{"formula": "niter (KNO3)", "xc": "B3LYP", "cell volume per atom [Å3/atom]": 16.9, "expt.": "volume 15.96 Å³/atom (298 K, diffraction)"}
{"formula": "triclinic GeAt4O12", "sg": "P-1, no. 2", "case": "interstitial astatine", "xc": "r2SCAN with HSE06 band edges", "zero-phonon transition energy for hole capture by the q = +1 defect [eV]": 1.84, "relaxation energy E_rel (hole capture, initial charge +1) [eV]": 0.66, "mean phonon energy ħω for hole capture at q = +1 [meV]": 53, "ΔE_b (classical, nonradiative hole capture, q = +1) [eV]": 0.52, "PL peak position for radiative hole capture by the +1 charge state [eV]": 1.18, "emission FWHM at 300 K for hole capture in charge state +1 [eV]": 0.50}
{"formula": "rhombohedral AgGaO2", "sg": "R3m, no. 160", "xc": "r²SCAN", "electron effective mass [m0]": 0.25}
{"formula": "film of cubic Ir (100) on cubic HfPdSn (100)", "xc": "r2SCAN+rVV10", "minimum distance across the interface d_min [Å]": 2.60, "interfacial dipole shift [eV]": 1.39}
{"formula": "monoclinic GeRuTe", "sg": "P2_1/c, no. 14", "case": "300 K", "xc": "r²SCAN", "upper cut-off frequency enclosing 50% of the integrated spectral thermal conductivity κ(ω) for 100 nm grains [cm-1]": 90, "upper cut-off frequency enclosing 90% of the integrated spectral thermal conductivity κ(ω) for 100 nm grains [cm-1]": 168}
{"formula": "monoclinic K3AgMg2F9", "sg": "C2/m, no. 12", "xc": "r²SCAN", "formation energy per atom [eV atom⁻¹]": -3.04}
{"formula": "monoclinic ScNbO4", "sg": "C2/m, no. 12", "xc": "r²SCAN", "frequency of the lowest Γ-point optical mode (negative values denote imaginary frequencies) [cm-1]": 83.63, "mean electronic dielectric constant ε_∞": 4.286, "polarization-averaged long-wavelength refractive index": 2.070}
{"formula": "C10H10Br2CdN2S2", "sg": "Fdd2", "xc": "r2SCAN+rVV10", "formation energy per atom [eV atom⁻¹]": -0.15}
{"formula": "cubic ZnRh2Se4", "sg": "Fd-3m, no. 227", "xc": "r²SCAN", "average net Bader charge per Zn atom [e]": 0.79, "average net Bader charge per Rh atom [e]": 0.40, "average net Bader charge per Se atom [e]": -0.40}
{"formula": "WC-type TaN", "case": "under biaxial strain of -2.4% in the (10-10) plane", "xc": "LDA", "density of states N(E) averaged over approximately E_F ± 0.2 eV [states/eV per atom]": 0.048, "E(ε) − E(0) [meV per atom]": 34.03, "half-trace of the in-plane stress tensor (compression negative) [GPa]": -22.66}
{"formula": "benitoite-type BaSnSi3O9", "case": "chromium substitutional on tin, at the allowed chemical potentials that minimize its formation energy", "xc": "r2SCAN with HSE06 band edges", "formation energy (charge -1, Fermi level at VBM) [eV]": 3.29}
{"formula": "orthorhombic BaCeO3", "sg": "Imma, no. 74", "case": "valence-band holes", "xc": "HSE06+SOC", "thermopower at 900 K for a doping level of 1e+18 cm⁻³ [uV/K]": 794, "thermopower at 900 K for a doping level of 1e+19 cm⁻³ [uV/K]": 596, "thermopower at 900 K for a doping level of 1e+20 cm⁻³ [uV/K]": 401, "thermopower at 900 K for a doping level of 1e+21 cm⁻³ [uV/K]": 223}
{"formula": "hexagonal YNiO3", "sg": "P6_3cm, no. 185", "xc": "r2SCAN+U", "mean Y Bader volume [Å3]": 11.8, "mean Ni Bader volume [Å3]": 9.5, "mean O Bader volume [Å3]": 13.1}
{"formula": "monoclinic Ni2Pd3Cu", "sg": "C2/m, no. 12", "xc": "PBEsol+DMFT at 600 K with a fixed double counting", "magnetic-ion character at the poorer band edge in DMFT, set to 0 if gapless or if a wide band determines the gap [%]": 0.00}
{"formula": "MgB12C2", "sg": "Imma", "xc": "diffusion Monte Carlo on cohesion (with LDA's fixed nodes)", "DMC cohesive energy [eV atom⁻¹]": 6.13}
{"formula": "monoclinic Ga4SiO8", "sg": "C2/m, no. 12", "xc": "r²SCAN", "Ga RMS displacement per axis at 298 K [Å]": 0.060, "Si RMS displacement per axis at 298 K [Å]": 0.062, "O RMS displacement per axis at 298 K [Å]": 0.072}